DFT results

PBEsol+U run on rhombohedral Mg₃O₄Zn in R-3m, under uniaxial strain of -1.5% in the [0001] direction, other dimensions fixed finished: calculated band gap = 3.86 eV
vdW-DF3-opt2 run on α-titanium silicocarbide finished: longitudinal speed of sound = 9.18 km/s, transverse speed of sound = 5.63 km/s, Debye temperature = 810 K; vs experiment: longitudinal speed of sound = 9.185 km/s (polycrystal, resonant ultrasound spectroscopy), transverse speed of sound = 5570 m/s (312 MAX phase), Debye temperature = 784 K (312 MAX phase, from elastic constants)
HSE06 + SOC run on trigonal As₄Se₇Sn in P-3m1, n-type carriers finished: Seebeck coefficient at 900 K (doping 1e+18 per cm³) = -135 μV/K, Seebeck coefficient at 900 K (doping 1e+19 per cm³) = -209 μV/K, Seebeck coefficient at 900 K (doping 1e+20 per cm³) = -150 μV/K
DFT (PBEsol) run on tetragonal beryllium sulphide in P4₂/mnm finished: volume = 14.8 Å³/atom
r2SCAN meta-GGA run on hexagonal Mn₆ScSi₆ in P6/mmm finished: resistivity times mean free path along worst axis = 82.9 ×10⁻¹⁶ Ω m²
r2SCAN+U run on tetragonal Ni₂O₄Zn in I4₁/amd finished: field gradient Vzz (Zn) = -1.07 ×10²¹ V/m², field gradient's asymmetry (Zn) = 0.00, quadrupole coupling size (Zn) = 3.15 MHz, highest NQR line (Zn) = 0.946 MHz, field gradient Vzz (Ni) = -4.76 ×10²¹ V/m², field gradient's asymmetry (Ni) = 0.28
r2SCAN meta-GGA run on rhombohedral InSnTa₈ in R-3m finished: net magnetic moment = 0.00 μB/atom
r2SCAN meta-GGA run on tetragonal Be₃Co₂Rh₂Si in P-4m2 finished: volume = 10.0 Å³/atom
AM05 run on rhombohedral Al₅W in R-3c finished: density of states within about 0.4 eV of the Fermi level = 0.271 states/eV per atom
r2SCAN+rVV10 run on monoclinic Te₄Tl₄Zr in C2/m, (110) face, film 12.1 angstroms in thickness finished: surface ionization energy = 4.71 eV
r2SCAN+rVV10 run on Y6CoSb2 in P-62m (remark: metallic, and in good metals electrons carry most of the heat) finished: bulk over shear modulus = 2.01, longitudinal sound speed = 4.32 km/s, transverse sound speed = 2.36 km/s, mean sound speed = 2.63 km/s, Debye temperature = 262 K, minimum lattice thermal conductivity = 0.56 W/(m K)
DFT (PBEsol) run on tetragonal CaCu₆Ga₂ in P4/mmm finished: formation energy = -0.15 eV/atom
r2SCAN meta-GGA run on TlCaZrF7 in Cmcm finished: energy above hull = 2 meV/atom, cohesive energy = 5.32 eV/atom, density = 4.76 g/cm³, formation energy with spin-orbit coupling = -3.700 eV/atom
r2SCAN+rVV10 run on monoclinic Bi₄HgS₇ in Cm finished: hole mass (along b) = 0.37 m_e, hole mass (at 2° from a) = 0.43 m_e, hole mass (at 2° from the normal to the ab plane) = 9.2 m_e
r2SCAN+U run on tetragonal MoO₆TiV in P4₂nm finished: electron density of states mass = 5.2 m_e, effective density of conduction states at 300 K = 3e+20 per cm³, distance to the next conduction band of its spin = 0.08 eV, hole mass = 2.3 m_e, hole density of states mass = 4.7 m_e, effective density of valence states at 300 K = 2.5e+20 per cm³
r2SCAN meta-GGA run on cubic AsPdS in P2₁3 finished: electrons per atom (filled shells, Pd 4d) = 9.0, band centre from the Fermi level (filled shells, Pd 4d) = -3.76 eV, electrons per atom (filled shells, As 4s) = 1.8, band centre from the Fermi level (filled shells, As 4s) = -11.14 eV, electrons per atom (filled shells, As 4p) = 3.1, band centre from the Fermi level (filled shells, As 4p) = -4.21 eV